First-principles data

Formula, Symmetry, System, Method, Remark, Result, experimental value
cubic Ba3Ga4Pd4, I-43m, -, DFT-r2SCAN, -, mean Bader atomic volume of barium 27.1 Å3; mean Bader atomic volume of palladium 23.2 Å3; mean Bader atomic volume of gallium 21.4 Å3, -
monoclinic AsMgPSi, Cc, -, DFT-r2SCAN, -, electronic contribution to the dielectric constant 8.22; phonon contribution to the static permittivity 2.28; optical refractive index 2.87; linear birefringence 0.064; normal-incidence reflectivity from ε∞ 0.233; high-frequency polarizability α∞ 14.9 Å³ per formula unit, -
L10 NiPt, P4/mmm, "(100)-oriented surface, terminated by half a layer of Ni over Pt", DFT-r2SCAN, -, sphere-integrated magnetisation of the outermost nickel atoms 1.09 Bohr magnetons; sphere-integrated magnetisation of the outermost platinum atoms 0.36 Bohr magnetons, -
Ba6BiSe2I3, C2/m, -, r2SCAN+rVV10, -, electron occupation of the 4p subshell per selenium atom 5.4; centre of gravity of the occupied Se 4p states with respect to the Fermi energy -3.86 eV; electron occupation of the 5p subshell per iodine atom 5.7; centre of gravity of the occupied I 5p states with respect to the Fermi energy -5.54 eV, -
triclinic Li2NiO8W2, P-1, -, r2SCAN+U shifted to the HSE06 gap, -, direct absorption edge (α = 1 μm⁻¹) 4.72 eV; theoretical blueshift of the absorption onset from the bandgap 0.07 eV; direct absorption edge (α = 10 μm⁻¹) 5.05 eV; direct absorption coefficient at 589 nm 0.00 per μm; ideal solar cell efficiency for a 0.5 μm thick absorber with direct absorption only 0.0 %, -
Ca3In2Si4, C2/m, -, DFT-r2SCAN, -, partial DOS of Ca 3d states at EF per eV and Ca atom 0.14; partial DOS of In 5s states at EF per eV and In atom 0.050; partial DOS of In 5p states at EF per eV and In atom 0.062; partial DOS of Si 3p states at EF per eV and Si atom 0.17, -
Ta4Nb5Rh2, C2/m, -, DFT-r2SCAN, -, "ħω_p (intraband, unscreened) 4.26 eV; minimum unscreened ħω_p over polarizations 3.54 eV; lowest plasmon excitation energy 21.35 eV; −ε′/ε″ (633 nm) 0.36; opaque-surface solar absorptance α_sol 32 %; luminous transmittance of a 10 nm thick film 16 %", -
amorphous Al0.7B0.3O1.29N0.14/GaN insulator-semiconductor interface, -, -, r2SCAN with hybrid band edges, a learned potential made the glass, valence-edge offset (barrier for holes) 0.914 eV, -
hexagonal barium titanate, -, -, DFT-r2SCAN, -, V/N 13.2 Å3/atom, "volume 13.21 Å³/atom (296 K, diffraction)"
orthorhombic Cu2RhSc6, Immm, -, DFT-r2SCAN, -, mean Bader atomic volume of scandium 14.3 Å3; mean Bader atomic volume of rhodium 36.7 Å3; mean Bader atomic volume of copper 24.2 Å3, -
tetragonal Ca2Mn6ScSi6, I4/mmm, -, DFT-r2SCAN, -, ρ × λ (worst axis) 64.8 ×10⁻¹⁶ Ω m², -
rhombohedral Ag4CaGa2Zn, R-3m, -, DFT-r2SCAN, -, electron occupation of the 4p subshell per gallium atom 2.9; centre of gravity of the occupied Ga 4p states with respect to the Fermi energy -2.68 eV, -
orthorhombic Ru5Sc6Zn, Immm, -, DFT-r2SCAN, -, partial DOS of Sc 3d states at EF per eV and Sc atom 0.43; partial DOS of Ru 4d states at EF per eV and Ru atom 0.32; partial DOS of Zn 3d states at EF per eV and Zn atom 0.011, -
Ca5ZnGa2, I4/mcm, -, DFT-r2SCAN, -, shortest Ga–Ga bond length 2.54 Å; minimum calcium–gallium bond distance d_min 3.15 Å; minimum calcium–zinc bond distance d_min 3.36 Å, -
tetragonal Hf2RuTi, P4/mmm, -, DFT-r2SCAN, -, absorption cross section per unit volume of a small sphere in water from 400 to 700 nm 14 μm²/μm³; absorption cross section per unit volume of a small sphere in water from 700 to 1350 nm 5.1 μm²/μm³, -
tetragonal HgCdTe2 (100) [zincblende (110)] with a cubic Co (111) overlayer, -, -, r2SCAN+rVV10 with HSE06 band edges, this method failed a lab check: a barrier's change between two metals on one substrate, Schottky barrier height for electrons -0.462 eV; Schottky barrier height for holes 0.895 eV, -
tetragonal FrInO2, I-42d, -, DFT-r2SCAN, -, minimum indium–oxygen bond distance d_min 2.06 Å; minimum francium–oxygen bond distance d_min 3.13 Å, -
tetragonal Ag4Mg3Sn, P4/mmm, -, DFT-r2SCAN, -, calculated density 6.96 g/cc; E_compound − E_competing phases 25 meV atom⁻¹; cohesive energy per atom 2.63 eV/atom; DOS at EF 0.20 per eV per atom, -
orthorhombic Bi2CoLa4, Cmmm, -, vdW-DF-cx, -, V/N 29.7 Å3/atom, -
tetragonal Bi5InSr2, I4/mmm, -, r2SCAN+rVV10, -, electron occupation of the 5s subshell per indium atom 1.6; centre of gravity of the occupied In 5s states with respect to the Fermi energy -4.75 eV; electron occupation of the 5p subshell per indium atom 1.9; electron occupation of the 6s subshell per bismuth atom 1.9; centre of gravity of the occupied Bi 6s states with respect to the Fermi energy -10.83 eV; electron occupation of the 6p subshell per bismuth atom 3.5, -
orthorhombic HfPd3Pt4, Immm, -, DFT-r2SCAN, -, mean Bader atomic volume of hafnium 11.6 Å3; mean Bader atomic volume of palladium 15.0 Å3; mean Bader atomic volume of platinum 16.9 Å3, -
orthorhombic Ca2CmO4, Pbam, -, DFT-r2SCAN, -, total moment μ_tot 0.00 μB per formula unit, -
orthorhombic AuNTiZr, Cmcm, -, DFT-r2SCAN, -, real part of the dielectric function at 633 nm -1.4; imaginary part of the dielectric constant at a wavelength of 633 nm 19, -
Y2AlGe, P21/m, -, DFT-r2SCAN, -, bulk elastic modulus 76 GPa, -
Cmc21 WP2(111) on Pnma Sb2Se3(100), -, -, r2SCAN+rVV10, this method failed a lab check: work of separation, work of separation per unit area 0.911 J/m2, -
rhombohedral Cl2CuK, R-3m, +1% (0001) biaxial strain, DFT-PBEsol, -, E_strain 0.093 meV atom⁻¹; mean in-plane stress (negative in compression) 0.089 GPa, -
tetragonal MoNbTiZn, P4mm, -, DFT-PBEsol, -, "wavenumber of the lowest-lying optical phonon at the Brillouin zone centre (negative if imaginary) 143.9 1/cm; ρab (phonon-limited, 300 K) 36.55 μΩ cm; e-ph resistivity at 300 K (I ∥ c) 41.01 μΩ cm; electron-phonon coupling strength λ 0.647; electron mean free path at 300 K 3.396 nm", -
tetragonal Ge2Ni9W, P4/mmm, -, DFT-r2SCAN, -, main component Vzz of the EFG tensor at W 9.68 ×10²¹ V/m²; ηQ(W) 0.00; main component Vzz of the EFG tensor at Ge 1.04 ×10²¹ V/m²; ηQ(Ge) 0.00; Ge quadrupolar coupling magnitude 4.94 MHz; position of the highest-frequency peak in the germanium NQR spectrum 0.823 MHz, -
In-Al-Si-O glass (cation ratio In:Al:Si = 88:6:6), -, -, r2SCAN+rVV10, a learned potential made the glass, harmonic heat capacity at 500 K 0.440 J g⁻¹ K⁻¹; harmonic heat capacity at 600 K 0.454 J g⁻¹ K⁻¹, -
rhombohedral La3Rh2, R-3, -, DFT-r2SCAN, -, avg. Bader charge (La) 1.09 e; avg. Bader charge (Rh) -1.64 e, -
chalcopyrite magnesium silicon phosphide, -, -, DFT-r2SCAN, signs depend on the cell's orientation, ionic contribution to the Pockels coefficient r63 0.33 pm/V; ionic contribution to the Pockels coefficient r41 0.26 pm/V, -
marcasite-type NiSe2, Pnnm, at 300 K, DFT-r2SCAN, -, frequency ω at which the normalized cumulative κL reaches 50% 84 1/cm; frequency ω at which the normalized cumulative κL reaches 90% 143 1/cm, -